First-principles data

## Rb2ScInBr6 (R-3, no. 148)
r2SCAN+rVV10 shifted to the HSE06 gap results
n(E ⊥ c) at 589 nm: 2.03
refractive index along the c axis at 589 nm: 1.98

## MgLaAgIn (F-43m)
DFT-PBEsol results
remark: without LO-TO splitting
ω_max(Γ): 179 cm⁻¹

## ScRu2In (Fm-3m, no. 225)
DFT-r2SCAN results
colour parameter L*: 69
a*: 3
yellowness (b*): 2
CIELAB chroma C*: 3

## (001) Lu2Ni2Al surface (Immm, no. 71), no spin
DFT (LDA) results
workfunction: 2.77 eV

## Pt4SeS3 (P-4m2)
DFT-r2SCAN results
avg. on-site spring constant k of Pt: 242 N/m
avg. on-site spring constant k of Se: 266 N/m
avg. on-site spring constant k of S: 258 N/m

## Cd2GeO4 (Pnma, no. 62)
DFT-HSE06 results
HSE06 conduction-band complexity factor: 1
effective mass m* of electrons along the axis of smallest mass from the HSE06 hybrid functional: 0.30 mₑ
me* (HSE06, heaviest direction): 0.33 mₑ
minimum vertical separation between the two lowest conduction bands near the CBM (HSE06): 1.69 eV
assured electron complexity factor (HSE06): 1
assured electron DOS mass mde calculated with the HSE06 hybrid functional: 0.31 mₑ

## Y6CoS5 (C2/m, no. 12)
DFT-r2SCAN results
product of resistivity and electron mean free path along the least favourable axis: 73.4 ×10⁻¹⁶ Ω m²
current spin polarization: -100 %

## ScCoPdSn (F-43m)
DFT-r2SCAN results
bare intraband plasma frequency ħω_p: 3.05 eV
lowest plasmon energy ħω_pl: 13.70 eV
solar-weighted absorptance of an optically thick sample: 49 %
light transmittance τv of a 10 nm layer: 26 %
mean imaginary part of the interband dielectric function from 800 to 2500 nm: 28

## NpPuBr5 (P21/m, no. 11), recoil-free γ-ray resonance absorption by neptunium-237
r2SCAN+rVV10 results
Np IS vs. NpAl2: 33 mm/s

## Ag2CdSiTe3S (Cm)
r2SCAN+rVV10 results
V/N: 28.4 Å³/atom

## Rb3Sr2USe6 (C2/m, no. 12)
r2SCAN+rVV10 results
effective mass mn* for electrons 8° away from the a axis: 2.8 mₑ
effective mass of electrons at an angle of 8° to the normal of the ab plane: 8.2 mₑ
electron m* (∥ b): 23 mₑ

## LaEuI4 (C2/c)
DFT-HSE06 results
remark: HSE06's gap comes out well under the semilocal one, so its electrons may have settled in another state
computed E_gap: 0.00 eV

## Sc3Ni6ZnIn2 (Immm, no. 71)
AM05 results
DOS near EF (about ±0.4 eV): 0.677 states/eV per atom

## NaMgAs (P4/nmm), As vacancy
a hydrogen-like model (on r2SCAN's band mass) results
remark: a hydrogen-like estimate
DD-RSH-CAM donor transition level below the conduction band minimum: 0.01 eV

## SrRhP (P213, no. 198)
DFT-r2SCAN results
plasma frequency ωp: 2.43 eV
√⟨v_F²⟩: 4.70 ×10⁵ m/s
product of resistivity and mean free path: 39.4 ×10⁻¹⁶ Ω m²

## SiO2 (P1)
DFT-r2SCAN results
V/N: 17.0 Å³/atom
experiment: volume 14.74 Å³/atom (diffraction)

## Cs2GeCl6 (Fm-3m, no. 225)
r2SCAN+rVV10 results
B/G: 1.88
longitudinal elastic wave velocity (vl): 2.76 km s⁻¹
S-wave velocity VS: 1.54 km s⁻¹
mean sound velocity vm: 1.71 km s⁻¹
ΘD: 166 K
amorphous limit of the lattice thermal conductivity: 0.34 W/mK

## RbAmO3 (Pm-3m, no. 221)
DFT-r2SCAN results
computed E_gap: 1.02 eV

## nowackiite (Cu6Zn3As4S12)
DFT-r2SCAN results
elastic stiffness C15: 7.4 GPa

## BaNbS3 (Pm-3m, no. 221), +0.5% biaxial strain in the (001) plane
DFT-HSE06 results
V/N: 23.0 Å³/atom

## TaTi2 (Fd-3m)
DFT-PBEsol results
remark: without LO-TO splitting
ω_max(Γ): 353 cm⁻¹

## Mg2Pd3Au4 (C2/m, no. 12)
DFT-r2SCAN results
product of resistivity and electron mean free path along the least favourable axis: 13.9 ×10⁻¹⁶ Ω m²

## Hf2RuRh (Fm-3m, no. 225)
DFT-r2SCAN results
ΔEf: -0.85 eV/atom

## K6NpO6 (R-3, no. 148)
r2SCAN+U results
V/N: 18.8 Å³/atom

## GdNiO2 (C2/m, no. 12)
r2SCAN+U results
nearest-neighbour bond length d(Ni–O): 1.81 Å
nearest-neighbour bond length d(Gd–O): 2.32 Å

## Li5SbO5 (C2/m, no. 12), conduction electrons
HSE06 with spin–orbit coupling results
S at carrier concentration 1e+18 cm⁻³ and T = 600 K: -507 μV K⁻¹
S at carrier concentration 1e+19 cm⁻³ and T = 600 K: -311 μV K⁻¹
S at carrier concentration 1e+20 cm⁻³ and T = 600 K: -134 μV K⁻¹

## Pd4Ag3Au4 (Immm, no. 71)
DFT-r2SCAN results
V/N: 16.6 Å³/atom

## TaTiMn4B2 (Amm2, no. 38), 1 + 1 superlattice
DFT-PBEsol results
total magnetic moment per atom: 0.12 μB/atom

## BaSeO4 (I41/a, no. 88)
DFT-r2SCAN results
K0: 66 GPa

## MoBr3 (P63/mcm, no. 193)
r2SCAN+U+rVV10 results
mean-field ordering temperature: 602 K
paramagnetic Curie–Weiss temperature: -640 K
spin-wave bandwidth: 100 meV
maximum magnon velocity: 49 km s⁻¹
spin-wave velocity along the slowest direction: 6.0 km s⁻¹

## CaN2 (I4/mmm, no. 139)
DFT-r2SCAN results
slope of ω(P) for the highest-energy phonon: 4.2 cm-1/GPa
−∂ln ν/∂ln V for the topmost phonon mode: 0.22
lowest Grüneisen parameter among modes from 50 cm-1 upward: 0.22
bulk modulus B: 82 GPa
experiment: bulk modulus 89 GPa (298 K, synchrotron powder XRD in a diamond-anvil cell)

## γ-Ge3N4
r2SCAN0 results
lattice constant a: 8.143 Å
experiment: a = 8.213 Å (powder, X-ray diffraction)